r2SCAN meta-GGA run on rhombohedral CaMoO3 [R-3c, rhombohedral] finished: volume per atom = 11.9 Å³ per atom [observed: CaMoO3 (Pnma): volume 11.84 Å³/atom (diffraction)]
r²SCAN+rVV10 run on tetragonal Cs2HgNiCl6 [I4/mmm, tetragonal] finished: volume per atom = 27.6 Å³ per atom